First-principles data

Within hybrid DFT (HSE06), lanthanum oxide (Pnma) (+1% biaxial (100) strain at constant perpendicular cell length) is found to have a calculated bandgap of 3.9 eV. In experiments on unstrained La2O3 (P-3m1), the band gap is 6.0 eV (approximate).
C1 Cu1 Ru1 Y2 (P4/mmm) was studied in DFT (r2SCAN), where its elastic constant C11 equals 221 GPa, its elastic constant C12 equals 33.5 GPa, its elastic constant C13 equals 46.0 GPa, its elastic constant C33 equals 415 GPa, its elastic constant C44 equals 33.1 GPa and its elastic constant C66 equals 40.3 GPa.
Cu3 Ga5 La2 (P-4m2) was studied in DFT (r2SCAN), where its La 5d orbital occupancy per atom equals 2.2, its occupied La 5d band centre relative to EF equals -2.50 eV, its La 4f orbital occupancy per atom equals 0.2, its occupied La 4f band centre relative to EF equals -1.75 eV, its Cu 3d orbital occupancy per atom equals 9.7 and its occupied Cu 3d band centre relative to EF equals -3.22 eV.
B4 Ca2 Co2 Ir2 Rh1 (Fmmm) was studied in DFT (r2SCAN), where its electric field gradient Vzz at Ca equals 3.29 ×10²¹ V/m², its (Vxx − Vyy)/Vzz at the Ca site equals 0.87, its magnitude of e²qQ/h at the Ca site equals 3.24 MHz, its Ca NQR frequency ν_NQR (highest line) equals 0.639 MHz, its electric field gradient Vzz at Co equals 2.50 ×10²¹ V/m² and its (Vxx − Vyy)/Vzz at the Co site equals 0.68.
Within DFT (r2SCAN), Al1 Ge5 (R-3m) is found to have an E_f of 0.1 eV/atom.
Within hybrid DFT (HSE06), a S vacancy (V_S) in tetragonal chalcocite (copper(I) sulfide) is found to have a (0/-1) acceptor level above the valence band of 1.54 eV and a (0/-1) acceptor level below the conduction band of 0.20 eV.
the F2 Mn1 Sr2 Te2(110) surface (P-4m2) (terminated by MnF2 over Sr2Te2, from the bulk band edges) was studied in DFT (r2SCAN), where its surface electron affinity χ equals 4.4 eV.
HfSe2 on HfS3 was studied in r2SCAN+rVV10, where its binding energy Eb equals 15.3 meV/Å², its interlayer distance equals 3.41 Å and its potential step due to the interface dipole equals 0.0662 eV.
A vanadium substitutional on Si next to a Cl substitutional on C in 4H-silicon carbide was studied in DFT (r2SCAN), where its (+3/+2) triple donor level above the valence band equals 0.41 eV, its (+2/+1) double donor level above the valence band equals 1.77 eV, its (+1/0) donor level above the valence band equals 2.25 eV and its (0/-1) acceptor level above the valence band equals 2.43 eV.
Within DFT (PBEsol), Ge3 Hf1 La1 (P63/mmc) is found to have a D(E) averaged from about 0.4 eV below to about 0.4 eV above EF of 0.257 states/eV per atom.
Within DFT (r2SCAN), ordered Mg0.25Zn0.75O (R-3m) is found to have an E_f of -1.9 eV/atom.
Al1 Rh1 Zr1 (Pnma) was studied in DFT (r2SCAN), where its electric field gradient Vzz at Al equals -1.38 ×10²¹ V/m², its (Vxx − Vyy)/Vzz at the Al site equals 0.79, its magnitude of e²qQ/h at the Al site equals 4.90 MHz and its Al NQR frequency ν_NQR (highest line) equals 1.34 MHz.
Cl12 Cs4 Fe1 Sb1 (P4/mmm) was studied in hybrid DFT (HSE06), where its calculated bandgap equals 1.8 eV.
Within HSE03, In3 Rh2 (P-3m1) (remark: without LO-TO splitting) is found to have a highest-frequency Γ mode without LO–TO splitting of 194 cm-1.
OsO2F3 (Pc) was studied in r2SCAN+rVV10, where its E_f equals -1.5 eV/atom.
Within hybrid DFT (HSE06), an interstitial Li atom (Li_i) in non-crystalline O66.67Si16.67Zr16.67 (remark: this method failed its lab check; a learned potential made the glass; the carrier often lies away from the defect) is found to have a standard deviation of the (+1/0) charge transition level above the VBM across sites of 0.15 eV.
Within DFT (PBEsol), Fe1 Pb1 Zr1 (Ima2) is found to have an atomic volume of 18 A^3/atom.
Cu1 S2 Tm1 (Pnma) was studied in DFT (r2SCAN), where its electric field gradient Vzz at Cu equals -3.15 ×10²¹ V/m², its (Vxx − Vyy)/Vzz at the Cu site equals 0.11, its magnitude of e²qQ/h at the Cu site equals 16.8 MHz and its Cu NQR frequency ν_NQR (highest line) equals 8.41 MHz.
Within DFT (r2SCAN), C1 Nb1 Sc1 Sn1 (P-6m2) is found to have an E_f of -0.7 eV/atom.
Within DFT (r2SCAN), Kurrol's salt (sodium metaphosphate) (P21/c) is found to have an E_f of -2.4 eV/atom. Measurements on NaPO3 (phase not stated) find a formation enthalpy of -1208 kJ/mol, or -2.504 eV/atom (298 K).
As4 Ca3 Ni2 Zn2 (P-3m1) was studied in DFT (r2SCAN), where its relative change in magnetic moment per unit volumetric strain, (dM/M)/(dV/V) equals 0.19 and its inverse volume compressibility equals 72.1 GPa.
Within DFT (r2SCAN), Ba2Pd2In3 (C2/m) is found to have an imaginary dielectric function ε2 (interband only) at 0.5 eV of 55, an imaginary dielectric function ε2 (interband only) at 0.75 eV of 36, an imaginary dielectric function ε2 (interband only) at 1 eV of 28, an imaginary dielectric function ε2 (interband only) at 1.25 eV of 23, an imaginary dielectric function ε2 (interband only) at 1.5 eV of 18 and an imaginary dielectric function ε2 (interband only) at 2 eV of 16.
Within DFT (r2SCAN), Ge1 Rh1 Zr2 (Pmc21) is found to have a real part ε1 of the complex permittivity for 633 nm light of 1.4 and an Im(ε) at 633 nm of 25.
Within DFT (r2SCAN), Mg3 Pt2 (C2/m) is found to have an electronic density of states at the Fermi level N(EF) of 0.29 per eV per atom.
Within hybrid DFT (HSE06), YSi2 (P6/mmm) is found to have a calculated bandgap of 0.0 eV. As measured, YSi2 (phase not stated) has a band gap of 0 eV (metallic, no gap).
ordered Cu3Si0.5Ge0.5 (Pmm2) (-2% [100] uniaxial strain) was studied in DFT (r2SCAN), where its reflectance (589 nm) equals 44.80 %, its real refractive index (589 nm) equals 2.772, its absorption index k at 589 nm equals 2.421, its real refractive index (193 nm) equals 1.502 and its absorption index k at 193 nm equals 2.005.
B1 Pt2 Rh4 Y2 (I4/mmm) was studied in DFT (r2SCAN), where its elastic constant C11 equals 314 GPa, its elastic constant C12 equals 118 GPa, its elastic constant C13 equals 145 GPa, its elastic constant C33 equals 285 GPa, its elastic constant C44 equals 77.8 GPa and its elastic constant C66 equals 67.7 GPa.
In3 La4 Pd1 (P4/mmm) was studied in DFT (r2SCAN), where its plasma frequency equals 3.51 eV, its Fermi velocity vF (rms) equals 4.34 ×10⁵ m/s, its figure of merit ρ0λ equals 20.0 ×10⁻¹⁶ Ω m², its ωp,min equals 3.02 eV, its maximum plasma frequency equals 3.73 eV and its figure of merit ρλ along the optimal transport axis equals 17.1 ×10⁻¹⁶ Ω m².
Within r2SCAN+rVV10, ordered Ba2NI0.2Cl0.8 (R-3m) is found to have a VB1–VB2 splitting of 0.00 eV.
Within DFT (r2SCAN), Ir1 Li1 Se2 (R-3m) (remark: doubtful: two programs disagree under PBEsol) is found to have a wavenumber of the lowest-lying optical phonon at the Brillouin zone centre (negative if imaginary) of 88.11 cm-1.
perovskite-type NdRh3B was studied in DFT (r2SCAN), where its average Bader volume of Nd equals 16.6 Å^3, its average Bader volume of Rh equals 17.4 Å^3 and its average Bader volume of B equals 6.9 Å^3.
Within DFT (r2SCAN), palladium tetrafluoride (P212121) is found to have an atomic volume of 12 A^3/atom. As measured, PdF4 (Fdd2) has a volume of 12.57 Å³/atom (diffraction).